rocksalt CaS, at 4 GPa; PBE+D3(BJ); average volume per atom 21 A^3/atom [measured: CaS (Fm-3m) at ambient pressure: volume = 23.03 Å³/atom (diffraction)]
cubic BaF2 (Fm-3m), at 7.5 GPa; GGA-PBE; average volume per atom 19 A^3/atom [measured: BaF2 (Fm-3m) at ambient pressure: volume = 19.86 Å³/atom (diffraction)]
K4ClF3 (Pm-3m); PET-OMAD-S (machine-learned potential); average volume per atom 23 A^3/atom
Fe5Ni2 (C2/m); GGA-PBEsol; average volume per atom 11 A^3/atom
LiRhAl2 (Fm-3m); PET-OMAD-S (machine-learned potential); average volume per atom 13 A^3/atom [measured: volume = 13.35 Å³/atom (diffraction)]
rocksalt NaBr; LDA; average volume per atom 24 A^3/atom [measured: volume = 26.64 Å³/atom (diffraction)]
ZrHfC2 (P-6m2); GGA-PBEsol; average volume per atom 15 A^3/atom
Sn2OTe (P21/m); r2SCAN+rVV10; average volume per atom 25 A^3/atom
Sm3Tl4 (R-3); GGA-PBE; average volume per atom 29 A^3/atom
Fe3Co3Si4 (C2/m); r²SCAN; average volume per atom 11 A^3/atom
AlBN2 (Pmm2), at 4.5 GPa; rev-vdW-DF2; average volume per atom 11 A^3/atom
CrOF (Pca21); r2SCAN+U; average volume per atom 10 A^3/atom
K2MgH4 (I4/mmm); rev-vdW-DF2; average volume per atom 15 A^3/atom [measured: volume = 15.82 Å³/atom (diffraction)]
NbNi4Ga3 (Im-3m); r²SCAN; average volume per atom 13 A^3/atom
Cu2ScGaO4 (R-3m), 2 + 2 superlattice; GGA-PBEsol; average volume per atom 12 A^3/atom
Cd2HgS3 (I-4m2); PET-MAD-S 1.6 (machine-learned potential); average volume per atom 26 A^3/atom
rocksalt CaTe (Fm-3m); revPBE; average volume per atom 34 A^3/atom [measured: volume = 31.93 Å³/atom (diffraction)]
SnGe2Te3 (I4/mmm); GGA-PBE; average volume per atom 29 A^3/atom
Ce2AlGe2 (P4/mbm); r²SCAN; average volume per atom 23 A^3/atom
Y3SbTe3 (Pm-3m); r2SCAN+rVV10; average volume per atom 33 A^3/atom
Li8Sb2O9 (P-1), no spin; r²SCAN; average volume per atom 10 A^3/atom
K4BeBi2 (R-3m); r2SCAN+rVV10; average volume per atom 41 A^3/atom
MgV2O4 (Ama2); r2SCAN+U; average volume per atom 10 A^3/atom [measured: MgV2O4 (Fd-3m): volume = 10.66 Å³/atom (diffraction)]
RbMgBi (P4/nmm); GGA-PBE; average volume per atom 37 A^3/atom